| crystal | space group | case | measured | functional | remark | result |
|---|---|---|---|---|---|---|
| rhombohedral Al2O3(01-12) covered by hexagonal Na3Sb(10-10) | - | - | - | r2SCAN+rVV10 with HSE06 band edges | - | valence band discontinuity ΔEv (positive if higher in Na3Sb) 4.02 eV; conduction band discontinuity ΔEc (positive if higher in Na3Sb) -3.29 eV |
| tetragonal Ti2CrAu | P4/mmm | - | - | r²SCAN | - | real part of the dielectric function at 633 nm 6.4; ε2 at 633 nm 21 |
| fluorite cadmium difluoride | - | - | highest zone-centre phonon 315 cm⁻¹ (300 K, Raman scattering) | rev-vdW-DF2 | without LO-TO splitting | highest-frequency Γ mode without LO–TO splitting 300 cm⁻¹ |
| TiNi2Si3 | I4/mmm | - | - | r²SCAN | - | plasma energy ħω_p 3.23 eV; root-mean-square Fermi velocity 3.67 ×10⁵ m/s; electrical resistivity times electron MFP 18.6 ×10⁻¹⁶ Ω m²; ħω_p,min 1.98 eV; maximum plasma frequency 3.70 eV; product of bulk resistivity and mean free path (ρ0λ) along the optimal axis 14.2 ×10⁻¹⁶ Ω m² |
| cubic Ge(110) covered by trigonal Cs2PtC2(10-10) | - | - | - | r2SCAN+rVV10 | - | work of separation W_sep 0.383 J/m2; minimum atom–atom distance between film and substrate 3.64 Å; interface dipole (ID) -2.74 eV |
| monoclinic Ca6Ag3Sn5 | Cm | - | - | r²SCAN | - | stiffness matrix element C44 28.8 GPa; stiffness matrix element C55 30.0 GPa; stiffness matrix element C66 15.3 GPa; stiffness matrix element C15 1.3 GPa; stiffness matrix element C25 5.8 GPa; stiffness matrix element C35 -1.3 GPa |
| LaLuCu2O2Te2 | P4mm | - | - | r²SCAN | - | lowest optical phonon frequency at Γ (imaginary shown as negative) 36.62 cm⁻¹ |
| hexagonal Ti3Si(30-31) | P6_3/mmc | - | - | r²SCAN | - | work function Φ 4.05 eV |
| orthorhombic NbWMo2B4(102) | Amm2 | outermost layer Mo, subsurface 2 B and W and, on the other side, outermost layer Nb, subsurface 2 B | - | r²SCAN | - | mean E_surf 3.33 J/m2; mean tensile surface stress averaged over in-plane directions 3.6 N/m |
| orthorhombic YBO2Se | Cmc2_1 | evaluated at temperature T = 300 K | - | r²SCAN | - | phonon frequency below which 90% of the heat is carried 649 cm⁻¹ |
| hexagonal BaIr | P6_3/mmc | neutral C at an interstitial site, 32-atom supercell | - | r²SCAN | - | greatest distance moved by any host atom 0.184 Å |
| tetragonal SrRhPdSb2 | P4/nmm | 121Sb nuclear gamma resonance (NGR) spectrum | - | r²SCAN | - | mean isomer shift δ with respect to InSb 1.27 mm/s |
| rhombohedral Ti2V3C5 | R-3m | - | - | r²SCAN | - | cell volume per atom 9.4 Å³ per atom |
| η-Nb3Fe3N | Fd-3m | - | - | r2SCAN+rVV10 | - | magnetic moment 1.00 μB per atom |
| Sb2Te2Se/HfS3 heterobilayer | - | - | - | r2SCAN+rVV10 with HSE06 band edges | this method failed a lab check: barrier for holes | valence band discontinuity ΔEv (positive if higher in HfS3) -1.328 eV |
| monoclinic Ca3NpHf2N6 | C2/m | - | - | r²SCAN | - | cell volume per atom 13.7 Å³ per atom |